DFT results

sodium protactinium plutonium telluride (Na2PaPuTe4) (P2/m, no. 10); r²SCAN+rVV10; enthalpy of formation -1.2 eV/atom
NiSn intermetallic (P6/mmm, no. 191); r2SCAN meta-GGA; wavelength of the dip in R(λ) 440 nm; reflectivity at the bottom of the spectral dip 37 %
ruthenium platinum phosphide (RuPtP) (F-43m, no. 216), -1% biaxial strain parallel to (110); MGGAC; density of states N(E) averaged over approximately E_F ± 0.2 eV 0.318 states/eV per atom; Fermi-surface average of v_F 8.940 10⁵ m/s
iron nickel arsenide (FeNiAs) (P-62m, no. 189); DFT-LDA; volume 12 Å³/atom
TeO3 (Pnna, no. 52); r2SCAN meta-GGA; electron polaron coupling constant α 1.39; electron-polaron binding energy E_b 102 meV; electron polaron effective mass 0.57 m_e; valence-band Fröhlich constant 3.76; polaronic binding energy of a hole 284 meV; effective mass of the hole polaron 8.4 m_e
cesium palladium hydride (Cs2PdH4) (P42/mnm, no. 136), (100)-oriented surface, terminated by H over Cs2PdH2, from the bulk band edges; HSE06 hybrid DFT; surface electron affinity (EA) 1.1 eV
copper zinc tin sulfide (Cu2ZnSnS4) (I-4, no. 82), conduction electrons; r²SCAN+SOC (remark: The undoped crystal's own electrons and holes change the coefficient by 10 μV/K or more up to 10¹⁸ per cm³ at 600 K and up to 10¹⁹ at 900 K, and the second set's often at heavier doping and lower temperature too. Those values hang on the gap, and on giving electrons and holes the same relaxation time. r2SCAN usually makes a gap too narrow. HSE06 gives these bands a gap of 1.32 eV); thermoelectric power at room temperature and a carrier density of 1e+18 cm⁻³ -233 uV/K; thermoelectric power at room temperature and a carrier density of 1e+19 cm⁻³ -87 uV/K; thermoelectric power at room temperature and a carrier density of 1e+20 cm⁻³ -40 uV/K
calcium titanium oxide (CaTi2O5) (Pbam, no. 55), Ni substituting for Ti (Ni_Ti), Wyckoff site 4h, x = 0.12, y = 0.64, z = 0.5; HSE06 hybrid DFT (remark: further charges may be stable); (2-/3-) level relative to the valence band maximum 4.18 eV; (2-/3-) level's depth below the conduction band minimum 0.12 eV
η′-Cu6Sn5; r²SCAN0; B_0 95 GPa [lab value: bulk modulus 84.4 GPa (ultrasonic pulse-echo)]
Dy2CBrCl (P3m1, no. 156); r²SCAN+rVV10; conduction-band effective mass parallel to the ab plane 0.34 m_e; electron effective mass along [001] 2.1 m_e
nickel cobalt oxide (NiCo5O12) (P-1, no. 2); r²SCAN+U+rVV10; number of electrons in occupied 3d states per Ni atom 7.9; Ni 3d-band center vs. VBM (occupied states) -3.64 eV; number of electrons in occupied 3d states per Co atom 6.9; Co 3d-band center vs. VBM (occupied states) -3.55 eV; number of electrons in occupied 2p states per O atom 4.8; O 2p-band center vs. VBM (occupied states) -3.04 eV
MgBeCd2Te4 (Cm), (010) surface, 4.4 Å film; DFT (PBEsol); VBM depth below vacuum 5.6 eV